First-principles data

crystal; space group; case; lab value; method; remark; result
Hf6NO; P3, #143; -; -; MACE-MPA-0 (machine-learned potential); -; bulk modulus K 163 GPa
YAcO2Se; P4mm, #99; -; -; r²SCAN+SOC; -; "spin splitting of the valence band 0.00 meV; energy separation of the spin-split conduction bands 1 meV; spin-splitting coefficient αCB 0.09 eV Å"
Ag(XeF2)2(PF6); I4/mcm; -; -; r²SCAN+rVV10; -; "number of 4d electrons per silver atom in filled states 9.8; occupied Ag 4d band center relative to the valence band maximum -0.92 eV; number of 3p electrons per phosphorus atom in filled states 0.8; occupied P 3p band center relative to the valence band maximum -7.49 eV; number of 5p electrons per xenon atom in filled states 4.7; occupied Xe 5p band center relative to the valence band maximum -3.47 eV"
Ag7Cu3; P4mm, #99; (110) slab, 4.0-Å-thick slab; -; PET-OMAD-S (machine-learned potential); -; surface formation energy 1.28 J m-2
Pnma NiSi(111) on R-3m GeSb2Te4(0001); -; -; -; r²SCAN+rVV10; -; "minimum atom–atom distance between film and substrate 2.41 Å; interface dipole barrier 0.140 eV"
MgFeGaO4; Imma, #74; -; -; r²SCAN+U; -; magnetization M 0.00 Bohr magnetons per atom
Sc3Pt3Zn2; P6_3/mcm, #193; -; -; r²SCAN; -; "plasma energy 3.42 eV; vF,rms 3.83 ×10⁵ m/s; product of resistivity and mean free path 17.3 ×10⁻¹⁶ Ω m²; smallest intraband plasma frequency 3.15 eV; max. plasma freq. 3.55 eV; product of resistivity and electron mean free path along the most favourable axis 16.9 ×10⁻¹⁶ Ω m²"
calcite-type InBO3; -; gap: HSE06, wavelength: 589, thickness: 500; -; r²SCAN with independent particles and HSE06's gap, where absorption reaches 1 per μm; by direct transitions alone, 0.53 eV above the indirect gap; photon energy at α = 1 × 10⁴ cm⁻¹ 5.32 eV
VMoO5; P4/n, #85; -; -; PBEsol+U; -; total (electronic + ionic) dielectric constant 8.4
Ba3FeGe5O14; C2, #5; -; -; r²SCAN+U; -; "number of 5p electrons per barium atom in filled states 5.9; occupied Ba 5p band center relative to the valence band maximum -12.52 eV; number of 3d electrons per iron atom in filled states 6.2; occupied Fe 3d band center relative to the valence band maximum -3.32 eV; number of 4s electrons per germanium atom in filled states 0.5; occupied Ge 4s band center relative to the valence band maximum -9.37 eV"
KZn(HPO4)(H2PO4)·H2O; P-1, #2; (110) slab, terminated by H (out of HO), with H (out of HO), O (out of HO), K, O (out of HO) and H2PO beneath; -; r²SCAN; -; mean in-plane tensile surface stress 0.2 N/m
Co6GeSi; P4/mmm; -; -; r²SCAN; -; "interband imaginary permittivity ε″ at 0.5 eV 20; interband imaginary permittivity ε″ at 0.75 eV 11; interband imaginary permittivity ε″ at 1 eV 9.1; interband imaginary permittivity ε″ at 1.25 eV 10; interband imaginary permittivity ε″ at 1.5 eV 16; interband imaginary permittivity ε″ at 2 eV 28"
TaW2N3; R32, #155; -; -; PET-OMat-S (machine-learned potential); -; bulk modulus K 344 GPa
Ba3SrPu2O9; C2/m; -; -; r²SCAN shifted to the HSE06 gap; -; "static index of refraction (electronic only) 2.04; ion-clamped dielectric constant 4.16; refractive index n (λ = 589 nm) 2.10; Δn(λ → ∞) 0.011; birefringence at a wavelength of 589 nm 0.018; direct absorption onset at α = 1 μm⁻¹ 2.86 eV"
Ba3Cu2Sc2O5S2; I4/mmm, #139; -; -; r²SCAN; -; "frequency of the most intense IR-active phonon 301 1/cm; band strength A of the most intense IR absorption 4095 km/mol; total IR intensity 11398 km/mol; wavenumber of the highest-lying longitudinal polar phonon 770 1/cm"
Ba2PbF8; Cm; -; -; r²SCAN; -; bulk modulus K 47 GPa
SrLi2Ni; Cmcm, #63; -; -; PET-OMat-S (machine-learned potential); -; bulk modulus K 26 GPa
delafossite CuFeO2; R-3m; -; highest zone-centre phonon = 692 cm⁻¹ (delafossite 3R rhombohedral, single crystal, 300 K, polarized micro-Raman); r²SCAN+D3; without LO-TO splitting; highest phonon wavenumber at q = 0 (without LO–TO splitting) 682 1/cm
Mg2TaN3; Cmc21; (010) surface, ending in Mg2TaN3 over Mg2TaN3, from the bulk band edges; -; r²SCAN; -; surface electron affinity χ 1.16 eV
HgO2; C2/m; -; -; r²SCAN+rVV10; -; "average self-force constant of Hg 200 N/m; average self-force constant of O 213 N/m"
Be4As2O; R-3, #148; -; -; r²SCAN+rVV10; -; magnetization M 0.00 Bohr magnetons per atom
P63/mmc Ti(10-11) on Fm-3m KH(100); -; -; -; r²SCAN+rVV10; -; "minimum atom–atom distance between film and substrate 1.90 Å; interface dipole barrier 3.30 eV"
MnCo5Al4; R-3m; -; -; r²SCAN; the magnetic order is undecided; "maximum magnetic moment on an individual atom 3.23 μ_B; net magnetization 0.00 T; absolute spin polarisation at the Fermi level 0.00 %; energy of the lowest non-ferromagnetic order relative to the ferromagnetic state -3 meV per magnetic atom"
K3LiCu2F9; P-3m1, #164; -; -; HSE; -; theoretical min. direct gap 1.11 eV
ZrNb(PO4)3; R3c, #161; -; -; r²SCAN; -; hydrostatic bulk modulus 75.9 GPa
Zr2Cr4Si5; Ibam, #72; -; -; r²SCAN; -; magnetization M 0.00 Bohr magnetons per atom
Na4PbO4; P-1, #2; -; -; r²SCAN+rVV10; -; "shear modulus μ 23 GPa; E-modulus 59 GPa"
NaVSi2O6 pyroxene; -; -; -; HSE; -; maximum magnitude of the atomic-sphere moment μ(V) 1.52 μ_B
Pd3AuSn6; R-3m, #166; -; -; r²SCAN; -; "plasma energy 5.76 eV; vF,rms 9.39 ×10⁵ m/s; product of resistivity and mean free path 14.4 ×10⁻¹⁶ Ω m²; smallest intraband plasma frequency 4.47 eV; max. plasma freq. 6.30 eV; product of resistivity and electron mean free path along the most favourable axis 12.1 ×10⁻¹⁶ Ω m²"
C8H12Cl4N4Sn; P2_1/c, #14; -; -; r²SCAN+rVV10; -; "NN N–H separation 1.02 Å; NN C–H separation 1.08 Å; NN C–N separation 1.32 Å; NN C–Cl separation 1.69 Å; NN Sn–C separation 2.13 Å; NN H–Cl separation 2.50 Å"
KLiTlBr3; P2_1/m, #11; -; -; r²SCAN+rVV10; -; "avg. Bader vol. (K) 21.7 Å3; avg. Bader vol. (Li) 3.8 Å3; avg. Bader vol. (Tl) 33.5 Å3; avg. Bader vol. (Br) 42.2 Å3"
pyrochlore Lu2Ru2O7; -; -; -; r²SCAN; may be too low, without LO-TO splitting; phonon cutoff frequency 737 1/cm